{"compound": "KCu3S2", "space_group": "C2/m", "method": "r2SCAN", "remark": "without LO-TO splitting", "highest zone-center phonon frequency [cm-1]": 325}
{"compound": "cubic LaPd3(110)/cubic TmAu(110) stack", "method": "r²SCAN+rVV10", "work of separation [J/m²]": 3.25, "shortest distance across [Å]": 2.60, "contact potential [eV]": 0.561}
{"compound": "RbPdIrO6", "space_group": "P312", "method": "r2SCAN", "net magnetic moment [μB/atom]": 0.22}
{"compound": "Sc4ZrSb5", "space_group": "Immm", "method": "r²SCAN+rVV10", "colour CIELAB (L*)": 72, "colour CIELAB (a*)": 0.00, "colour CIELAB (b*)": 0.00, "colour CIELAB (C*)": 0.00}
{"compound": "K(110) deposited on ZrO2(001) (tetragonal zirconia structure)", "method": "r²SCAN+rVV10 with HSE06 band edges", "electron barrier [eV]": 0.43}
{"compound": "orthorhombic silicon diphosphide", "space_group": "Pbam", "system": "p-type transport", "method": "r²SCAN with spin–orbit coupling", "Seebeck coefficient at 300 K (doping 1e+18 per cm³) [μV/K]": 551, "Seebeck coefficient at 300 K (doping 1e+19 per cm³) [μV/K]": 356, "Seebeck coefficient at 300 K (doping 1e+20 per cm³) [μV/K]": 174, "Seebeck coefficient at 300 K (doping 1e+21 per cm³) [μV/K]": 44}
{"compound": "Sc2CoRh", "space_group": "P4/mmm", "method": "r²SCAN with spin–orbit coupling", "orbital moments (spins along c, Co) [μB]": 0.043, "orbital moments (spins along a, Co) [μB]": 0.040}
{"compound": "V2Mo2O11", "space_group": "R-3m", "system": "holes", "method": "r²SCAN with spin–orbit coupling", "remark": "The undoped crystal's own electrons and holes change the coefficient by 10 μV/K or more up to 10¹⁸ per cm³ at 600 K and up to 10¹⁹ at 900 K, and the second set's often at heavier doping and lower temperature too. Those values, of which some even have their sign reversed, hang on the gap, and on giving electrons and holes the same relaxation time. r2SCAN usually makes a gap too narrow. HSE06 gives these bands a gap of 1.74 eV", "highest power factor over relaxation time (300 K) [×10¹⁰ W/(m K² s)]": 22, "highest power factor over relaxation time (600 K) [×10¹⁰ W/(m K² s)]": 31, "highest power factor over relaxation time (900 K) [×10¹⁰ W/(m K² s)]": 34}
{"compound": "VCoNi2", "space_group": "I-4m2", "method": "r²SCAN with spin–orbit coupling", "orbital moments (spins along c, V) [μB]": -0.005, "orbital moments (spins along c, Co) [μB]": 0.057, "orbital moments (spins along a, V) [μB]": -0.008, "orbital moments (spins along a, Co) [μB]": 0.050}
{"compound": "LaTa3O9", "space_group": "C2/m", "system": "titanium replacing tantalum, 4i, frac. coords. 0.42 0 0.26, growth conditions minimizing the defect's E_form", "method": "r²SCAN with HSE06 band edges", "formation energy with Fermi level in mid gap [eV]": 0.91}
{"compound": "Na2TiS3", "space_group": "C2/m", "method": "r2SCAN", "energy above hull [meV/atom]": 0.0, "cohesive energy [eV/atom]": 4.12, "density [g/cm³]": 2.70}
{"compound": "Sc2SeS2", "space_group": "Immm", "system": "interstitial Sc", "method": "r²SCAN with HSE06 band edges", "remark": "further charges may be stable", "transition level above valence band (+3/+2) [eV]": 1.59, "transition level below conduction band (+3/+2) [eV]": 0.54, "transition level above valence band (+2/+1) [eV]": 2.07, "transition level below conduction band (+2/+1) [eV]": 0.06}
{"compound": "barium hexaselenohypodiphosphate", "space_group": "P21/c", "system": "selenium monovacancy, 4e site (0.33, 0.52, 0.26)", "method": "HSE06", "transition level above valence band (+2/+1) [eV]": 0.15, "transition level below conduction band (+2/+1) [eV]": 2.98, "transition level above valence band (+1/0) [eV]": 0.34, "transition level below conduction band (+1/0) [eV]": 2.79}
{"compound": "Sc3AgS", "space_group": "Pnma", "method": "r2SCAN", "colour CIELAB (L*)": 71, "colour CIELAB (a*)": 4, "colour CIELAB (b*)": 7, "colour CIELAB (C*)": 8}
{"compound": "SnGe2Se2S", "space_group": "Cmc21", "method": "r²SCAN+rVV10 shifted to the HSE06 gap", "computed onset above band gap [eV]": 0.38, "onset of direct absorption at 10 per μm [eV]": 2.42, "direct absorption at 589 nm [per μm]": 1.9, "efficiency of an ideal solar cell 0.5 μm thick by direct absorption [%]": 16.5}
{"compound": "MgRh4Zn2Si", "space_group": "P4/mmm", "method": "r2SCAN", "colour CIELAB (L*)": 77, "colour CIELAB (a*)": -3, "colour CIELAB (b*)": 1, "colour CIELAB (C*)": 3}
{"compound": "CrRh2", "space_group": "I4/mmm", "system": "(110) face, 9.4 Å thick film", "method": "MS-PBEl", "work function [eV]": 4.63}
{"compound": "Ca3SnSe4", "space_group": "P4/mmm", "system": "at 0.5 GPa", "method": "HSE06", "lattice constant a [Å]": 4.205, "lattice constant c [Å]": 11.94, "density [g/cm³]": 4.366, "mean distance to the nearest neighbour [Å]": 2.968, "shortest distance from Se to its first shell of neighbours [Å]": 2.960, "longest distance from Se to its first shell of neighbours [Å]": 3.008}
{"compound": "non-crystalline ZnO–MgO–Al2O3–Ga2O3 (56 mol% ZnO, 29.7 mol% MgO, 10.3 mol% Al2O3, 4 mol% Ga2O3)", "method": "r²SCAN+rVV10", "remark": "a learned potential made the glass", "harmonic heat capacity (100 K) [J/(g K)]": 0.244, "harmonic heat capacity (150 K) [J/(g K)]": 0.369, "harmonic heat capacity (200 K) [J/(g K)]": 0.470, "harmonic heat capacity (250 K) [J/(g K)]": 0.545, "harmonic heat capacity (300 K) [J/(g K)]": 0.601, "harmonic heat capacity (400 K) [J/(g K)]": 0.672}
{"compound": "YAu4Al3", "space_group": "P4/mmm", "method": "r2SCAN", "electrons per atom (filled shells, Y 4d)": 2.0, "band centre from the Fermi level (filled shells, Y 4d) [eV]": -2.41, "electrons per atom (filled shells, Au 5d)": 9.6, "band centre from the Fermi level (filled shells, Au 5d) [eV]": -5.33, "electrons per atom (filled shells, Al 3p)": 2.5, "band centre from the Fermi level (filled shells, Al 3p) [eV]": -3.61}
{"compound": "Ba(BrO3)2·H2O", "space_group": "C2/c", "method": "r2SCAN", "mean phonon frequency (Ba) [cm-1]": 91, "mean phonon frequency (H) [cm-1]": 1667, "mean phonon frequency (Br) [cm-1]": 255, "mean phonon frequency (O) [cm-1]": 385}
{"compound": "In5N2P2As", "space_group": "R3m", "method": "PBEsol", "lowest optical phonon at the zone centre (negative if imaginary) [cm⁻¹]": 31.56}
{"compound": "La5Ge2C2", "space_group": "Pbam", "method": "r2SCAN", "sunlight absorbed by an opaque piece [%]": 50, "daylight through a 10 nm film [%]": 25, "width of hyperbolic range [eV]": 0.00, "mean interband ε2 from 800 to 2500 nm": 23}
{"compound": "GaPO4", "space_group": "R-3", "method": "r2SCAN", "volume [Å³/atom]": 23.5, "experimental value": "GaPO4 (P3121): volume 12.60 Å³/atom (173 K, diffraction)"}
{"compound": "YCoTiI7", "space_group": "P-1", "method": "r²SCAN+U+rVV10", "density [g/cm³]": 4.55, "energy above competing phases [meV/atom]": 61}
{"compound": "magnesium sulfide", "space_group": "P42/mnm", "method": "r2SCAN", "energy above hull [meV/atom]": 51, "cohesive energy [eV/atom]": 3.96, "density [g/cm³]": 1.98, "experimental value": "MgS (Fm-3m): cohesive energy 739 kJ/mol, or 3.83 eV per atom (heats of formation); MgS (cubic, Fm-3m): density 2.68 g/cm³ (theoretical density)"}
{"compound": "RbLiUCl5", "space_group": "C2/c", "method": "HSE06", "computed least direct gap [eV]": 3.12}
{"compound": "KNbN2", "space_group": "Fd-3m", "system": "in the unit cell of KVN2", "method": "DD-r²SCANH", "computed band gap [eV]": 3.57}
{"compound": "Ca2CrO3Cl", "space_group": "P4/nmm", "method": "LDA", "formation energy [eV/atom]": -2.77}
{"compound": "Sn2In3AuS8", "space_group": "R3m", "system": "neutral indium monovacancy, vs. pure elements, 28 atoms/cell", "method": "HSE06", "remark": "doubtful: it includes the strain energy of another functional's geometry", "formation energy [eV]": 2.45}
{"compound": "AgCuIrF6", "space_group": "P42nm", "method": "r2SCAN", "field gradient's asymmetry (Ag)": 0.71, "field gradient Vzz (Cu) [×10²¹ V/m²]": 17.9, "field gradient's asymmetry (Cu)": 0.16, "quadrupole coupling size (Cu) [MHz]": 95.2, "highest NQR line (Cu) [MHz]": 47.8}
{"compound": "TiIr4Al3", "space_group": "I4/mmm", "method": "r2SCAN", "resistivity times mean free path along worst axis [×10⁻¹⁶ Ω m²]": 44.9}